formula, space group, system, functional, result, measured
BaY1.5La0.5PdO5, P4/mbm, random alloy, r2SCAN, heat of formation -2.93 eV per atom, -
tetragonal Fe3RuTa4, P4/mmm, -, r2SCAN, heat of formation -0.15 eV per atom, -
hexagonal FeGaLa3S7, P63, -, HSE06, high-frequency dielectric constant 6.31; index of refraction 2.51; birefringence 0.018; R (below Eg) 0.185; electronic polarizability 41.9 Å³ per formula unit, -
9R Cu, -, -, HSE12, calculated E_gap 0.00 eV, "Cu (Fm-3m): band gap 0 eV (a metal, no gap)"